PBEsol run on yttrium scandium nitride (YScN2) (space group #115) finished: minimum optical phonon frequency ω_min at the Γ point (imaginary modes negative) = 203.6 1/cm, mean high-frequency relative permittivity = 6.850, κl,avg (300 K) = 41.58 W/m·K, lattice contribution to the thermal conductivity normal to the c axis at 300 K = 46.44 W/m·K, lattice thermal conductivity parallel to c (300 K) = 31.86 W/m·K, κl,avg (300 K, no isotope scattering) = 41.59 W/m·K
SCAN run on barium tin oxide (BaSn3O4), isolated sheet, using the PbSn3O4 cell parameters (remark: doubtful) finished: EA = 1.0 eV
r²SCAN run on NaCl-type ScS finished: magnetic moment per atom = 0.0 μB/atom
r²SCAN run on molybdenum arsenide (MoAs2) (space group #12) finished: ΔHf = -0.3 eV atom⁻¹
r²SCAN run on lanthanum antimonide (LaSb2) (space group #63) finished: calculated density = 7.04 g/cm3, signed distance to the hull of all other phases (positive above) = 41 meV per atom, cohesion energy = 4.00 eV atom⁻¹, electronic density of states at the Fermi level N(EF) = 0.44 per eV per atom
PBEsol run on Ca4SO3 (space group Pm-3m) finished: average electron effective mass = 0.49 m₀
r²SCAN run on Cs2LuF5 (space group Cm) finished: calculated density = 5.22 g/cm3, cohesion energy = 4.88 eV atom⁻¹
GW (G₀W₀@PBE) run on rock-salt AlN, [001], [110] shear strain component = +1.2% finished: calculated smallest direct gap = 7.067 eV [experiment: AlN (F-43m): smallest direct gap = 5.93 eV (film, spectroscopic ellipsometry)]
PBEsol0 run on hafnium tin oxide (HfSnO4) (space group #51), biaxial ε∥ = -3%, (100) plane finished: calculated smallest direct gap = 5.764 eV
r²SCAN run on intermetallic MnNiCuIn (space group #216) finished: calculated density = 8.57 g/cm3, signed distance to the hull of all other phases (positive above) = 55 meV per atom, cohesion energy = 3.67 eV atom⁻¹, electronic density of states at the Fermi level N(EF) = 0.43 per eV per atom
PBE run on Ge3SSeTe (space group P3m1), (11-20) surface, 9.9 Å film (remark: doubtful: it includes the strain energy of another functional's geometry) finished: γ_surf = 0.2 J m-2
r²SCAN run on half-Heusler SnPtTi finished: calculated bandgap = 1.0 eV
PBEsol run on zinc-blende InP (space group #216), biaxial ε∥ = -1%, (110) plane finished: bulk elastic modulus = 70 GPa [experiment: unstrained InP (cubic, F-43m): bulk modulus = 71 GPa]
PBEsol run on Zn3CdSO3 (space group #6) finished: G_Hill = 28.37 GPa, aggregate Young's modulus Y (VRH) = 77.16 GPa, highest zone-center phonon frequency of the computed cell = 531.0 1/cm, mixing enthalpy with respect to Amm2 CdZn3O4 and Amm2 CdZn3S4 = 34.69 meV per atom
PET-OMAD-S (machine-learned potential) run on gray tin (Sn) (remark: without LO-TO splitting) finished: highest optical phonon frequency at Γ = 183 1/cm [experiment: Sn (alpha-Sn, diamond structure, Fd-3m): highest zone-centre phonon = 197 cm⁻¹ (film, Raman spectroscopy)]
PBEsol run on zirconium hafnium nitride (ZrHfN2) (space group #166), using the ZrTiN2 cell parameters finished: bulk elastic modulus = 405 GPa
r2SCAN+rVV10 run on K2Ga2Sb2O7 (space group P-3m1) finished: volume = 18 Å3/atom
r2SCAN+U run on titanium vanadium oxide (TiV2O4) (space group #227) finished: volume = 11 Å3/atom
r²SCAN run on Sc6ZnGa (space group Amm2) finished: ΔHf = -0.3 eV atom⁻¹
PET-OMAD-S (machine-learned potential) run on AlB2-type MgB2 finished: G_Hill = 121.8 GPa, aggregate Young's modulus Y (VRH) = 288.7 GPa, elastic stiffness constant C11 = 442.8 GPa, elastic stiffness constant C12 = 77.43 GPa, elastic stiffness constant C13 = 16.32 GPa, elastic stiffness constant C33 = 305.4 GPa [experiment: shear modulus = 115.3 GPa (ceramic, resonant ultrasound spectroscopy), Young's modulus = 273.5 GPa (ceramic, resonant ultrasound spectroscopy)]
PBEsol run on strontium rhodium copper germanide (SrRhCuGe2) (space group #119) finished: calculated density = 7.19 g/cm3, electronic density of states at the Fermi level N(EF) = 0.61 per eV per atom
r2SCAN+D4 run on copper gold bromide (CuAuBr4) (space group #5) finished: calculated density = 5.38 g/cm3
r²SCAN run on hafnium tantalum carbide (HfTaC2) (space group #123), 1/1 superlattice finished: volume = 12 Å3/atom
r²SCAN run on intermetallic Y2Os3Be (space group #166) finished: ΔHf = -0.3 eV atom⁻¹
r²SCAN run on half-Heusler ScAuSn (space group F-43m) finished: average electron effective mass = 0.54 m₀
LDA run on zirconium nickel silicide (ZrNi2Si2) (space group #139) finished: ΔHf = -0.9 eV atom⁻¹
mBJ run on beryllium telluride (BeTe) (space group #216) finished: calculated bandgap = 2.6 eV [experiment: band gap = 2.8 eV]
PBEsol run on HfSiC2 (space group P3m1), +1.6% biaxial strain in the (0001) plane finished: average electron effective mass = 0.32 m₀
PBE run on intermetallic Ho3Au4 (space group #148) finished: calculated density = 13.62 g/cm3, signed distance to the hull of all other phases (positive above) = 10 meV per atom, electronic density of states at the Fermi level N(EF) = 0.50 per eV per atom
G₀W₀@r2SCAN run on SrB2O3F2 (space group #185) finished: offset of the lowest direct bandgap above the fundamental bandgap in one-shot GW before excitonic corrections = 0.03 eV
HSE06 run on CsCuSe (space group Cmcm) finished: volume = 43 Å3/atom
r²SCAN run on rock-salt ZrC, under biaxial strain of +3% in the (001) plane, other dimensions fixed finished: minimum optical phonon frequency ω_min at the Γ point (imaginary modes negative) = 319.4 1/cm, phonon-induced electrical resistivity parallel to the basal plane at 300 K = 26.37 μΩ-cm, phonon resistivity ρph parallel to c at T = 300 K = 23.54 μΩ-cm, electron-phonon interaction constant lambda = 0.252, electron mean free path at 300 K = 14.88 nm [experiment: unstrained ZrC (cubic (A1), Fm-3m): resistivity = 42 μΩ cm; unstrained ZrC (fcc, Fm-3m): resistivity = 63.4 μΩ cm]